First-principles data

Formula; Symmetry; System; Method; Remark; Result; observed
AgAu; No. 141; initial structure: I41/amd; WC; -; volume 17.0 Å³ per atom; -
C14H14Cl2N2OZn; No. 2; -; rVV10; -; formation energy -0.27 eV per atom; -
PbS (lead sulfide); No. 63; -; r2SCAN+rVV10; has imaginary modes; "most imaginary phonon frequency -14 cm-1; highest phonon frequency 272 cm-1; highest longitudinal phonon frequency at gamma 269 cm-1"; PbS (NaCl type, Fm-3m): zone-centre LO phonon 212 cm⁻¹ (300 K)
α-Ga4GeO8; -; -; DFT (r2SCAN); -; volume 10.8 Å³ per atom; volume 10.84 Å³/atom (diffraction)
Zn9Ni4Sc11; No. 65; -; DFT (r2SCAN); -; states at the Fermi level 0.60 per eV per atom; -
Pt2EuSi2; No. 129; V_Eu^{0}, under europium-rich conditions; DFT (r2SCAN); -; "unrelaxed formation energy 4.19 eV; change of net moment 7 μB"; -
VNb6Rb2Cl18(11-20) surface; No. 148; outermost layer a half-occupied layer of Cl, subsurface 2 Cl, Cl, Nb, a half-occupied layer of Cl and NbCl; r2SCAN+U; -; surface energy 0.22 J/m²; -
YDyGeCl2; No. 156; -; r2SCAN+rVV10; 4f levels left out; "energy above hull 0.0 meV/atom; density 5.03 g/cm³"; -
ScMoO2; P2/c; (001) surface, slab: large; learned potential, on a structure that it relaxed and DFT didn't; -; "adsorption energy of N by a learned potential, on a structure that it relaxed and DFT didn't -1.63 eV; adsorption energy of O by a learned potential, on a structure that it relaxed and DFT didn't -1.80 eV; adsorption energy of N less that of O by a learned potential, on a structure that it relaxed and DFT didn't 0.17 eV"; -
NpUAc2O8; No. 2; -; DFT (r2SCAN); -; formation energy -3.60 eV per atom; -
MnBi4Te7; No. 12; -; r2SCAN+rVV10; -; "nearest neighbours (Mn–Te) 2.79 Å; nearest neighbours (Bi–Te) 2.95 Å"; -
CaMgSn; P-62m; -; DFT (r2SCAN); -; "vibrational free energy (50 K) 28 meV/atom; vibrational free energy (100 K) 24 meV/atom; vibrational free energy (200 K) 3 meV/atom; vibrational free energy (298 K) -28 meV/atom; vibrational free energy (600 K) -168 meV/atom; vibrational free energy (1000 K) -414 meV/atom"; -
SrMnO3 (strontium manganite); No. 221; -; r2SCAN+U; -; volume 11.0 Å³ per atom; SrMnO3 (P63/mmc): volume 11.64 Å³/atom (diffraction)
Pb3As2S8(10-11) surface; No. 167; -; DFT (r2SCAN); -; surface energy 0.22 J/m²; -
Cd2Cs3Cl4F3; No. 44; -; r2SCAN+rVV10; -; "energy above hull 48 meV/atom; cohesive energy 3.35 eV/atom; density 4.37 g/cm³"; -
Cu2Fe3Rh2Ir; No. 69; -; MACE-MPA-0 (machine-learned potential); -; lowest optical phonon at the zone centre (negative if imaginary) 57.76 cm⁻¹; -